Ni2B (I4/mcm): theory against experiment

Resistivity at 300 K. Measurements give 14 μΩ cm (298 K). Calculations give 8.2 μΩ cm with DFT (r2SCAN), 8.154 μΩ cm with DFT-PBEsol and 8.13 μΩ cm with phonons alone in r2SCAN, at 300 K.

Entropy at 300 K. In the lab it is 66.3 J/(mol K) (standard entropy, tetragonal, 298 K). Calculations give 62.28 J/(K mol Ni2B) with PET-OMAD-S (machine-learned potential) and 62.28 J/(K mol Ni2B) with DFT-PBEsol.

Volume. In the lab it is 8.82 Å³/atom (diffraction). Calculations give 8.74 Å³/atom with PET-OMat (a learned potential that was trained on PBE), at its own relaxed structure and not DFT's, 8.735 Å³/atom with PET-OMat-S (machine-learned potential), 8.32 Å³/atom with r2SCAN0, 8.49 Å³/atom with PBE0, 8.25 Å³/atom with DFT (LDA), 8.796 Å³/atom with DFT-PBE, 8.447 Å³/atom with mBEEF, 8.5 Å³/atom with MS2, 8.53 Å³/atom with DFT (r2SCAN), 8.46 Å³/atom with AM05, 8.505 Å³/atom with hybrid DFT (HSE06), 8.44 Å³/atom with r2SCANh, 8.378 Å³/atom with HISS and 8.489 Å³/atom with DFT-PBEsol.

Lattice constant c. Experiment gives 4.245 Å (CuAl2 type (C16), X-ray diffraction), 4.247 Å (C16), 4.246 Å (CuAl2 type, X-ray powder diffraction) and 4.244 Å (CuAl2 type). Calculations give 4.267 Å with DFT-PBE, 4.248 Å with vdW-DF3-opt2, 4.174 Å with DFT (LDA), 4.21 Å with DFT-PBEsol, 4.213 Å with PBE+D3, 4.253 Å with PBE0, 4.251 Å with hybrid DFT (HSE06), 4.253 Å with rev-vdW-DF2, 4.192 Å with HSE06+D3, 4.227 Å with r2SCANh, 4.214 Å with DFT (r2SCAN), 4.191 Å with r2SCAN+D3, 4.229 Å with vdW-DF-cx and 4.198 Å with revTPSS.

Density. Measurements give 8.03 g/cm³ (X-ray), 7.9 g/cm³ (CuAl2 type) and 8.05 g/cm³ (tetragonal, theoretical density from lattice). Calculations give 8.358 g/cm³ with DFT-PBEsol, 8.38 g/cm³ with r2SCAN+rVV10, 8.067 g/cm³ with DFT-PBE, 8.568 g/cm³ with DFT (LDA) and 8.32 g/cm³ with DFT (r2SCAN).

Lattice constant a. Experiment gives 4.99 Å, 4.993 Å (CuAl2 type) and 4.991 Å (C16). Calculations give 4.959 Å with r2SCAN-L, 4.871 Å with DFT (LDA), 4.92 Å with DFT-PBEsol, 4.847 Å with HSE06+D3, 4.898 Å with hybrid DFT (HSE06), 4.929 Å with PBE+D3, 4.893 Å with PBE0, 4.912 Å with r2SCAN+D4, 4.917 Å with AM05, 5.021 Å with BLYP, 4.927 Å with DFT (r2SCAN), 4.974 Å with DFT-PBE, 4.86 Å with HSEsol and 4.937 Å with vdW-DF-cx.

Lattice thermal conductivity at 300 K. Experiment gives 54.8 W/(m K) (thermal conductivity). Calculations give 15 W/(m K) with DFT (r2SCAN).

Formation energy. In the lab it is -63.8 kJ/mol, or -0.22 eV/atom (formation enthalpy, tetragonal, 298 K). Calculations give -0.288 eV/atom with DFT (r2SCAN), -0.205 eV/atom with PBE0, -0.285 eV/atom with PET-OMat (a learned potential that was trained on PBE), at its own relaxed structure and not DFT's, -0.353 eV/atom with DFT-PBEsol, -0.293 eV/atom with MACE-MPA-0 (a learned potential that was trained on PBE), at its own relaxed structure and not DFT's, -0.31 eV/atom with SevenNet-0 (machine-learned potential), -0.362 eV/atom with DFT (LDA), -0.291 eV/atom with DFT-PBE, -0.346 eV/atom with revTPSS, -0.272 eV/atom with RPBE, -0.213 eV/atom with hybrid DFT (HSE06), -0.216 eV/atom with RPA@r2SCAN, -0.183 eV/atom with SOGGA11 and -0.324 eV/atom with vdW-DF-cx.

Heat capacity at 300 K. In the lab it is 63.6 J/(mol K) (heat capacity, 298 K). Calculations give 63 J/(K mol Ni2B) with PET-OMAD-S (machine-learned potential), 63.72 J/(K mol Ni2B) with DFT-PBEsol and 64.2 J/(K mol Ni2B) with r2SCAN, quasi-harmonic to first order, at constant pressure, with the electrons' part, if any.

Bulk modulus. Experiment gives 236.8 GPa (powder, high-pressure X-ray diffraction). Calculations give 278.4 GPa with DFT-PBEsol, 265.1 GPa with PET-OMAD-S (machine-learned potential), 284 GPa with r2SCAN+rVV10, 277 GPa with DFT (r2SCAN), 270 GPa with hybrid DFT (HSE06) and 252 GPa with DFT-PBE.